Simulation summary

compound & space group & theory & result & experiment \\
\hline
Fe2Al13 & P-1 & r2SCAN meta-GGA & largest sphere-integrated spin magnetisation 2.06 μB & - \\
Sc2TiCu & P4/mmm & r2SCAN meta-GGA & largest sphere-integrated spin magnetisation 1.29 μB & - \\
K4La3PaS8 & R-3m & r²SCAN+rVV10 & largest sphere-integrated spin magnetisation 1.16 μB & - \\
Gd3GaO6 & Cmc21 & r2SCAN meta-GGA & largest sphere-integrated spin magnetisation 6.86 μB; average spin splitting within 1 eV below the valence band maximum 0.016 eV; mean spin-splitting energy over the first 1 eV of the unoccupied bands 0.005 eV; energy difference E_non-AM − EAM between the most stable non-altermagnetic and altermagnetic orders 0.1 meV per magnetic atom & - \\
berthierite (FeSb2S4) & - & r2SCAN meta-GGA & largest sphere-integrated spin magnetisation 3.37 μB; energy difference E_non-AM − EAM between the most stable non-altermagnetic and altermagnetic orders -23 meV per magnetic atom & - \\
K2PaOsO6 & Fm-3m & r2SCAN meta-GGA & largest sphere-integrated spin magnetisation 1.30 μB & - \\
K4MnMo4O15 & P-3 & r²SCAN+U & largest sphere-integrated spin magnetisation 4.19 μB & - \\
Ni9Ga2As & P4/mmm & r2SCAN meta-GGA & largest sphere-integrated spin magnetisation 0.37 μB & - \\
Li6NiF8 & Fm-3m & r²SCAN+U & largest sphere-integrated spin magnetisation 1.72 μB & - \\
SrCo2GeAs & I4mm & r2SCAN meta-GGA & largest sphere-integrated spin magnetisation 1.01 μB; energy difference E_non-AM − EAM between the most stable non-altermagnetic and altermagnetic orders -79 meV per magnetic atom & - \\
Ta2Cr4Al3C3 & C2/c & r2SCAN meta-GGA & largest sphere-integrated spin magnetisation 1.15 μB; energy difference E_non-AM − EAM between the most stable non-altermagnetic and altermagnetic orders -39 meV per magnetic atom & - \\
NaCoPO4 & Pnma & r²SCAN+U & largest sphere-integrated spin magnetisation 2.59 μB; average spin splitting within 1 eV below the valence band maximum 0.015 eV; mean spin-splitting energy over the first 1 eV of the unoccupied bands 0.004 eV; energy difference E_non-AM − EAM between the most stable non-altermagnetic and altermagnetic orders 0.8 meV per magnetic atom & - \\
K2VO(P2O7) & P4bm & r²SCAN+U & largest sphere-integrated spin magnetisation 0.71 μB; average spin splitting within 1 eV below the valence band maximum 0.000 eV; mean spin-splitting energy over the first 1 eV of the unoccupied bands 0.002 eV; energy difference E_non-AM − EAM between the most stable non-altermagnetic and altermagnetic orders 0.0 meV per magnetic atom & - \\
Ti4VSe8 & C2/m & r2SCAN meta-GGA & largest sphere-integrated spin magnetisation 2.13 μB & - \\
CsBeCrSe3 & Cmcm & r²SCAN+rVV10 & largest sphere-integrated spin magnetisation 2.94 μB; average spin splitting within 1 eV below the valence band maximum 0.015 eV; mean spin-splitting energy over the first 1 eV of the unoccupied bands 0.003 eV; energy difference E_non-AM − EAM between the most stable non-altermagnetic and altermagnetic orders 0.0 meV per magnetic atom & - \\
VPP & Pbcn & r²SCAN+U & largest sphere-integrated spin magnetisation 0.73 μB; energy difference E_non-AM − EAM between the most stable non-altermagnetic and altermagnetic orders -3.0 meV per magnetic atom & - \\
Ba5Ag & C2/m & r2SCAN meta-GGA & largest sphere-integrated spin magnetisation 0.08 μB & - \\
VTeSe & P-1 & r²SCAN+rVV10 & largest sphere-integrated spin magnetisation 1.41 μB; energy difference E_non-AM − EAM between the most stable non-altermagnetic and altermagnetic orders -61 meV per magnetic atom & - \\
Li6IrO6 & R-3 & r2SCAN meta-GGA & largest sphere-integrated spin magnetisation 1.19 μB & - \\
CsMnPO3F3 & P21 & r²SCAN+U & largest sphere-integrated spin magnetisation 3.26 μB; average spin splitting within 1 eV below the valence band maximum 0.010 eV; mean spin-splitting energy over the first 1 eV of the unoccupied bands 0.002 eV; energy difference E_non-AM − EAM between the most stable non-altermagnetic and altermagnetic orders 0.2 meV per magnetic atom & - \\
BaNiN & Pnma & r2SCAN meta-GGA & largest sphere-integrated spin magnetisation 0.49 μB; energy difference E_non-AM − EAM between the most stable non-altermagnetic and altermagnetic orders -24 meV per magnetic atom & - \\
Gd5Si3C & P63/mcm & r2SCAN meta-GGA & largest sphere-integrated spin magnetisation 7.19 μB; energy difference E_non-AM − EAM between the most stable non-altermagnetic and altermagnetic orders -22 meV per magnetic atom & - \\
Gd4GeI6 & C2/c & r²SCAN+rVV10 & largest sphere-integrated spin magnetisation 7.15 μB; average spin splitting within 1 eV below the valence band maximum 0.003 eV; mean spin-splitting energy over the first 1 eV of the unoccupied bands 0.003 eV; energy difference E_non-AM − EAM between the most stable non-altermagnetic and altermagnetic orders 1.4 meV per magnetic atom & - \\
MgHgNiF6 & P-31c & r²SCAN+U & largest sphere-integrated spin magnetisation 1.75 μB & - \\
FeIr3 & Cmmm & r2SCAN meta-GGA & largest sphere-integrated spin magnetisation 3.26 μB & - \\
ferric vanadate & I-4 & r²SCAN+U & largest sphere-integrated spin magnetisation 3.78 μB & FeVO4 (P-1): ordered moment = 4.51 μB (for Fe, the largest of three sites, along the ellipse's major axis, at 2 K, by neutron diffraction) \\
CoCm7Cl12 & R-3 & r²SCAN+U+rVV10 & largest sphere-integrated spin magnetisation 6.67 μB & - \\
AlCr3VS8 & R3m & r2SCAN meta-GGA & largest sphere-integrated spin magnetisation 2.61 μB & - \\
MnPd5Zn4 & P4/mmm & r2SCAN meta-GGA & largest sphere-integrated spin magnetisation 4.15 μB & - \\
La2MnCo3 & Cmcm & r2SCAN meta-GGA & largest sphere-integrated spin magnetisation 3.46 μB; energy difference E_non-AM − EAM between the most stable non-altermagnetic and altermagnetic orders -28 meV per magnetic atom & - \\
Sc5TiZn6 & Cmmm & r2SCAN meta-GGA & largest sphere-integrated spin magnetisation 1.13 μB & - \\
V12AlSn2Sb & Pmmm & r2SCAN meta-GGA & largest sphere-integrated spin magnetisation 0.80 μB & - \\